{"formula": "Cs₂Li₂PaTe₄ (cesium lithium protactinium telluride)", "sg": "C2/m, No. 12", "xc": "r2SCAN+rVV10", "abs(C_Q) for Li [MHz]": 0.034, "highest nuclear quadrupole resonance frequency of lithium [MHz]": 0.018}
{"formula": "Al₄NP₃", "sg": "Amm2, No. 38", "case": "biaxial ε_∥ = +1.5%, (001) plane", "xc": "GFN1-xTB (tight binding)", "energy difference ΔE with respect to the unstrained lattice [meV atom⁻¹]": 2.677, "⟨σ_∥⟩ (tension positive) [GPa]": 1.453}
{"formula": "AlAs (aluminum arsenide)", "case": "C-Si pair (C_As–Si_Al)", "xc": "r²SCAN", "ΔE relative to the closest pair (lowest found, q = 0, d = 4.71 Å) [eV]": -0.02}
{"formula": "Sr3NiScO6", "sg": "C2/c", "xc": "r2SCAN+U", "frequency of the highest phonon mode [cm^-1]": 602, "maximum longitudinal phonon frequency at the Gamma point [cm^-1]": 598, "phonon band center [cm^-1]": 302, "Debye temperature from the mean lattice vibrational frequency [K]": 580, "maximum phonon gap [cm^-1]": 0, "ZPE [meV atom⁻¹]": 56.2}
{"formula": "Li₂NaSeCl", "sg": "I4mm, No. 107", "xc": "SCAN+rVV10", "hole effective mass m_h* harmonically averaged over directions [m_0]": 1.049}
{"formula": "Pb₃MgTe₃Se", "sg": "P1, No. 1", "xc": "GGA-PBEsol", "V/N [Å³ per atom]": 30.2}
{"formula": "RuCs₃OF₅", "sg": "I4mm, No. 107", "xc": "r²SCAN", "energy above the hull (EAH) [meV atom⁻¹]": 22, "atomization energy per atom [eV atom⁻¹]": 4.04, "crystallographic density D_x [g/cm3]": 4.70}
{"formula": "ordered PbSi₀.₂₅Ge₀.₇₅", "sg": "P3m1, No. 156", "case": "biaxial ε_∥ = -1.5%, (101̄0) plane", "xc": "r2SCAN+SOC", "electronic DOS in a window of about ±0.2 eV centered on the Fermi energy [states/eV per atom]": 0.146}
{"formula": "thiogallate-type Al₂CdS₄", "xc": "HSE", "calculated band gap E_g [eV]": 4.02, "lab value": "optical gap 3.94 eV (assuming a direct transition, at 85 K, from optical transmittance and reflectance, on a single crystal)"}
{"formula": "AgCuFe₂O₄ (silver copper iron oxide)", "sg": "P6̄m2, No. 187", "xc": "r2SCAN+U shifted to the HSE06 gap", "calculated absorption threshold measured from the band-gap energy [eV]": 0.19, "direct absorption onset at α = 10 μm⁻¹ [eV]": 2.19, "coefficient of direct absorption for 589 nm light [per μm]": 4.3, "ideal solar cell efficiency η (thickness L = 0.5 μm, direct absorption) [%]": 20.0}
{"formula": "BaSr3Ni", "sg": "I4mm", "xc": "r2SCAN+rVV10", "width of the hyperbolic region [eV]": 0.00, "⟨ε_2^inter⟩ (800–2500 nm)": 31}
{"formula": "RaFeOsO₆ (radium iron osmium oxide)", "sg": "P312, No. 149", "xc": "r2SCAN+U", "⟨V_Bader⟩(Ra) [Å³]": 29.5, "⟨V_Bader⟩(Fe) [Å³]": 7.7, "⟨V_Bader⟩(Os) [Å³]": 9.8, "⟨V_Bader⟩(O) [Å³]": 15.2}
{"formula": "YBa₂PoO₆", "sg": "R3̄, No. 148", "xc": "HSE", "largest sphere-integrated O moment magnitude [μB]": 0.14, "largest sphere-integrated Po moment magnitude [μB]": 0.11}
{"formula": "Ti₂PdN (titanium palladium nitride)", "sg": "R3̄m, No. 166", "xc": "r2SCAN+rVV10", "E_form [eV atom⁻¹]": -1.30}
{"formula": "Ba₂Rh₂Sn intermetallic", "sg": "Immm, No. 71", "xc": "r2SCAN+rVV10", "incompressibility [GPa]": 56}
{"formula": "InAlO₃ (indium aluminum oxide)", "sg": "R32, No. 155", "xc": "GGA-PBEsol", "average electron effective mass [m_0]": 0.26}
{"formula": "Pu₂Ir₅B₄ (plutonium iridium boride)", "sg": "Fmmm, No. 69", "xc": "r²SCAN", "average Pu Bader charge [e]": 1.48, "average Ir Bader charge [e]": -0.64, "average B Bader charge [e]": 0.06}
{"formula": "AsSe₂", "sg": "C2, No. 5", "case": "P replacing Se (P_Se), Wyckoff position 4c at (0.03, 0.28, 0.93), growth conditions giving the defect its lowest formation energy", "xc": "r2SCAN+rVV10 with HSE06 band edges", "formation energy E_f of the defect with charge +1 for a Fermi level at the top of the valence band [eV]": 0.68, "formation energy E_f of the defect with charge -1 for a Fermi level at the top of the valence band [eV]": 1.56}
{"formula": "Zr3PtAl3Si2", "sg": "P-62m", "xc": "r²SCAN", "V/N [Å³ per atom]": 17.1}
{"formula": "Ag₆CuF₁₂ (silver copper fluoride)", "sg": "P1̄, No. 2", "xc": "r2SCAN+U", "principal EFG component V_zz at the Cu site [×10²¹ V/m²]": -22.3, "EFG asymmetry (Cu)": 0.31, "abs(C_Q) for Cu [MHz]": 119, "highest nuclear quadrupole resonance frequency of copper [MHz]": 60.3}
{"formula": "tetragonal LaOCl", "xc": "r²SCAN", "calculated a_V (lowest direct gap) [eV]": 2.00, "bulk modulus of elasticity [GPa]": 75.1}
{"formula": "SrNi2(PO4)2", "sg": "R-3", "xc": "r2SCAN+U", "stiffness matrix element C11 [GPa]": 223, "stiffness matrix element C12 [GPa]": 82.3, "stiffness matrix element C13 [GPa]": 45.9, "stiffness matrix element C33 [GPa]": 76.3, "stiffness matrix element C44 [GPa]": 51.6, "stiffness matrix element C14 [GPa]": -2.8}
{"formula": "C₃H₁₀Cu₂N₁₄", "sg": "P1̄, No. 2", "xc": "r2SCAN+rVV10", "stiffness matrix element C11 [GPa]": 27.6, "stiffness matrix element C12 [GPa]": 13.6, "stiffness matrix element C13 [GPa]": 12.4, "stiffness matrix element C22 [GPa]": 27.6, "stiffness matrix element C23 [GPa]": 12.0, "stiffness matrix element C33 [GPa]": 30.2}
{"formula": "BiPaTe₄ (bismuth protactinium telluride)", "sg": "P2/m, No. 10", "xc": "r2SCAN+rVV10", "energy above the hull (EAH) [meV atom⁻¹]": 46, "atomization energy per atom [eV atom⁻¹]": 3.86, "crystallographic density D_x [g/cm3]": 6.99, "DFT+SOC formation energy [eV atom⁻¹]": -0.601}